Calculated properties

vdW-DF3-opt2 gives tetragonal Al4ZnTi5 in #123 a calculated bandgap energy of 0.00 eV.

Experimentally, CoAs2 (P21/c) has a band gap of 0.35 eV (thermal gap, approximate). HSE06 gives orthorhombic CoAs2 in #61 a calculated bandgap energy of 0.95 eV.

HSE06 predicts that Mo2Ni in I4/mcm has a calculated bandgap energy of 0.00 eV.

HSE06 gives cubic BiRu2Sc in #225 a calculated bandgap energy of 0.00 eV.

r2SCAN predicts that Pd14AgAu in Amm2 has a calculated bandgap energy of 0.00 eV.

In the lab, Mg0.25Zn0.75O (alloy, wurtzite, P63mc) shows a band gap of 3.8 eV (film, 300 K, optical absorption). PBEsol predicts that monoclinic Zn3MgO4 in #6 has a calculated bandgap energy of 1.22 eV.

AK13 predicts that orthorhombic PbRb2Te2 in #72 has a calculated bandgap energy of 2.45 eV.

DD-r2SCANH with spin-orbit coupling predicts that orthorhombic InScO3 in #73 has a calculated bandgap energy of 4.98 eV.